Computed values

[r2SCAN+U] monoclinic Fe2Ge3O8 (No. 12): heat capacity at 50 K and constant volume = 23 J/(mol K), heat capacity at 100 K and constant volume = 78 J/(mol K), heat capacity at 200 K and constant volume = 176 J/(mol K), heat capacity at 298 K and constant volume = 234 J/(mol K), heat capacity at 600 K and constant volume = 296 J/(mol K), heat capacity at 1000 K and constant volume = 313 J/(mol K)
[r2SCAN+rVV10] glassy Ge44Si26Se30 (remark: a learned potential made the glass): vibrational entropy at room temperature = 3.96 k_B per atom, zero-point vibrational energy = 37.2 meV/atom
[r²SCAN] hexagonal Hf2NbZn6 (No. 191): formation energy relative to the convex hull = 58 meV/atom, cohesive energy = 3.32 eV/atom, DOS at the Fermi level = 0.58 per eV per atom, bare Sommerfeld coefficient = 12.33 mJ/(mol K²), crystallographic density D_x = 9.68 g/cm3, formation energy per atom including spin-orbit coupling = -0.211 eV/atom
[r²SCAN] AuAl2 co-doped with Pd (3 of 7 Au sites) and Sn (3 of 14 Al sites) (remark: it fails the test of stability): relative formation volume = 5.86 %, formation energy relative to the pure elements = -0.483 eV/atom, signed distance to the convex hull of competing phases (negative if stable) = 0.060 eV/atom
[r²SCAN] molybdenum (Mo): α_V/3 (300 K) = 4.949 10⁻⁶/K, mode-averaged Grüneisen parameter at room temperature = 1.628, Cp (300 K) = 23.72 J/(mol K), standard entropy at 298.15 K = 28.55 J/(mol K); vs lab value: linear thermal expansion coefficient 5 10⁻⁶/K (polycrystal, 298 to 373 K, dilatometry), Grüneisen parameter 1.6 (bcc, 293 K), heat capacity 24.1 J/(mol K) (solid), standard entropy 6.83 cal/(mol K) (298 K, low-temperature calorimetry)
[r²SCAN] orthorhombic Pr2Co2Al (No. 71): formation energy relative to the convex hull = 99 meV/atom, DOS at the Fermi level = 0.57 per eV per atom, bare Sommerfeld coefficient = 6.70 mJ/(mol K²), crystallographic density D_x = 6.75 g/cm3, non-4f contribution to the total magnetic moment = 2.36 μB per formula unit
[r²SCAN] orthorhombic ZrNb2As (No. 63): formation energy relative to the convex hull = 82 meV/atom, cohesive energy = 6.02 eV/atom, DOS at the Fermi level = 0.44 per eV per atom, bare Sommerfeld coefficient = 4.12 mJ/(mol K²), crystallographic density D_x = 7.84 g/cm3
[r²SCAN] Sr3N2 (R-3): heat capacity at 50 K and constant volume = 32.5 J/(mol K), heat capacity at 100 K and constant volume = 70.5 J/(mol K), heat capacity at 200 K and constant volume = 103.0 J/(mol K), heat capacity at 298 K and constant volume = 113.5 J/(mol K), heat capacity at 600 K and constant volume = 122.0 J/(mol K), heat capacity at 1000 K and constant volume = 123.5 J/(mol K)
[r2SCAN, harmonic, at constant volume] InB3O6 (C2): molar heat capacity at constant volume at 298 K (harmonic, r²SCAN) = 138 J/(mol K)
[r²SCAN] tetragonal Sr2MnZn3Ge4 (No. 115): formation energy relative to the convex hull = 9 meV/atom, cohesive energy = 3.11 eV/atom, DOS at the Fermi level = 0.15 per eV per atom, bare Sommerfeld coefficient = 3.6 mJ/(mol K²), crystallographic density D_x = 5.84 g/cm3
[r²SCAN] orthorhombic V7C3 (No. 62): formation energy relative to the convex hull = 79 meV/atom, cohesive energy = 5.99 eV/atom, DOS at the Fermi level = 0.60 per eV per atom, bare Sommerfeld coefficient = 14.1 mJ/(mol K²), crystallographic density D_x = 6.34 g/cm3
[PBEsol+DMFT] orthorhombic CrNi2 (No. 69): electronic specific heat coefficient = 13.554 mJ/(mol K²)